Simulation summary

Within SevenNet-l3i5 (machine-learned potential), tetragonal Sr₃Ga₂Cu₂O₅Se₂ (space group No. 139) (ε = +1% along [100], all other strain components zero) is found to have an E(ε) − E(0) of 0.661 meV per atom and an axial stress under uniaxial loading (tensile positive) of 1.357 GPa.

Within r2SCAN, the (10-10) surface of CaSe (space group P63/mmc) is found to have a surface energy γ of 0.69 J/m^2.

Within r2SCAN, trigonal BaZrTeO₆ (space group No. 149) is found to have a total magnetic moment per atom of 0.00 μ_B/atom.

delafossite LaCuO₂ ((10-10) plane strained biaxially by +1.6%, remaining dimensions unchanged) was studied in HSE06, where its mean distance to the closest neighbouring atom equals 1.985 Å, its minimum distance from La to its nearest neighbors equals 2.457 Å and its maximum distance from La to its first-shell neighbors equals 2.475 Å.

Ba3CrO6 (space group Cmc21) was studied in HSE06 + SOC (remark: The electrons are so heavy that they may hop rather than move in bands, which the calculation assumes), where its Seebeck coefficient S of the undoped material at 900 K equals 912 uV/K.

Within HSE06, hexagonal Ir₃Rh (space group No. 194) is found to have a density of states N(E) averaged over approximately EF ± 0.4 eV of 0.783 states/eV per atom.

Within PBEsol, orthorhombic YRhPt (space group No. 74) is found to have a bulk resistivity at room temperature of 36.7 μΩ cm.

Interstitial Ba in BaGaF5 (space group P212121) (in the growth that favours it most) was studied in r2SCAN with HSE06 band edges (remark: further charges may be stable), where its ΔEf(q = +2) with the Fermi energy at the VBM equals -5.70 eV and its ΔEf(q = 0) with the Fermi energy at the VBM equals 7.64 eV.

BaLaAuSe3 (space group Cmcm) was studied in r2SCAN+rVV10, where its absolute value of the nuclear quadrupole coupling constant of lanthanum equals 16.5 MHz and its highest nuclear quadrupole resonance frequency of lanthanum equals 3.49 MHz.

trigonal LiMgPd₂In₂ (space group No. 164) was studied in r2SCAN, where its resistivity × MFP, worst axis equals 13.5 ×10⁻¹⁶ Ω m².

Within r2SCAN+U, tetragonal Ba₅Sm₈Mn₄O₂₁ (space group No. 87) is found to have a mean atomic volume of 15.3 Å3/atom. Measurements on it find a volume of 15.24 Å³/atom (diffraction).

Within r2SCAN, tetragonal ordered Y₃Mg₀.₅Zn₀.₅ (space group No. 139) is found to have a N_4d(EF) of Y in states/(eV·Y atom) of 0.89 and a N_3d(EF) of Zn in states/(eV·Zn atom) of 0.010.

monoclinic La₃AsO₃ (space group No. 12) was studied in r2SCAN, where its phonon free energy Fph(50 K) equals 39 meV per atom, its phonon free energy Fph(100 K) equals 36 meV per atom, its phonon free energy Fph(200 K) equals 18 meV per atom, its phonon free energy Fph(298 K) equals -9 meV per atom, its phonon free energy Fph(600 K) equals -133 meV per atom and its phonon free energy Fph(1000 K) equals -356 meV per atom.

Within SevenNet-0+D3(BJ) (machine-learned potential), a neutral Hf vacancy (site 1 of 4) in Hf4SSe3Te4 (space group Pm) (24-atom cell, from the pure elements) is found to have a defect formation enthalpy ΔHf of 3.67 eV.

Within r2SCAN, tetragonal Zr₄CoRu₃ (space group No. 123) is found to have an unscreened free-carrier plasma energy ħω_p of 4.10 eV, a minimum principal-axis bare plasma energy ħω_p,min of 3.41 eV, a position of the lowest plasmon resonance of 12.83 eV, a solar absorptance αs (opaque) of 46 %, a visible light transmittance of a 10 nm film of 22 % and a bandwidth of hyperbolic dispersion of 0.00 eV.

Within HSE06, tetragonal LaTeCl (space group No. 129) is found to have a calculated smallest direct gap of 1.20 eV, a bandgap calculated with spin–orbit coupling (SOC) of 0.89 eV and a calculated lowest direct bandgap including spin-orbit interaction of 0.89 eV.

Within r2SCAN+rVV10, tetragonal NaTlCl₄ (space group No. 88) is found to have a main component Vzz of the EFG tensor at Cl of 19.9 ×10²¹ V/m², an asymmetry parameter η of the Cl EFG tensor of 0.09, an absolute value of the nuclear quadrupole coupling constant of chlorine of 39.4 MHz and a highest nuclear quadrupole resonance frequency of chlorine of 19.7 MHz.

orthorhombic YScGa₃ (space group No. 63) was studied in r2SCAN, where its n(Y 4d) per atom summed over filled states equals 2.0, its centroid of the occupied Y 4d PDOS (EF = 0) equals -2.03 eV, its n(Sc 3d) per atom summed over filled states equals 1.7, its centroid of the occupied Sc 3d PDOS (EF = 0) equals -1.42 eV, its n(Ga 4s) per atom summed over filled states equals 1.0 and its centroid of the occupied Ga 4s PDOS (EF = 0) equals -6.91 eV.

A C-for-P substitution (CP) in rhombohedral boron subphosphide (B₆P) (space group No. 166) (in the growth limit that most favours this defect) was studied in r2SCAN with HSE06 band edges, where its ΔEf(q = 0) with the Fermi energy at the VBM equals 2.01 eV and its ΔEf(q = -1) with the Fermi energy at the VBM equals 2.15 eV.

Within r2SCAN+rVV10, monoclinic C₆H₅HgN₅S₂ (space group No. 15) is found to have a n(Hg 5d) per atom summed over filled states of 9.9, a centre of gravity of the occupied Hg 5d states with respect to the top of the valence band of -5.79 eV, a n(C 2p) per atom summed over filled states of 2.4, a centre of gravity of the occupied C 2p states with respect to the top of the valence band of -4.96 eV, a n(N 2p) per atom summed over filled states of 3.8 and a centre of gravity of the occupied N 2p states with respect to the top of the valence band of -3.93 eV.

rhombohedral CoAuS₂ (space group No. 166) (at 300 kelvin) was studied in r2SCAN, where its median phonon MFP for thermal transport equals 85 nm, its median group velocity of heat-carrying phonons equals 3.2 km s⁻¹ and its median τph (heat carriers) equals 24 ps.

Within r2SCAN shifted to the HSE06 gap, triclinic Cs₄CuGe₂O₇ (space group No. 2) is found to have a n(589 nm) at 32° from the b axis of 1.64, an index of refraction at 24° to the a-axis for a wavelength of 589 nm of 1.65 and a refractive index (589 nm, 46° from c) of 1.71.

SrCeI4 (space group C2/c) was studied in r2SCAN+U, where its mean phonon frequency equals 78 1/cm, its equivalent Debye temperature for the first phonon frequency moment equals 149 K, its largest phonon DOS gap equals 0 1/cm, its vibrational zero-point energy equals 14.5 meV per atom and its cv at 298 K equals 0.201 J/(g K).

Within r2SCAN, Cs3BaMg2F9 (space group P-3m1) is found to have a calculated smallest direct gap of 7.80 eV.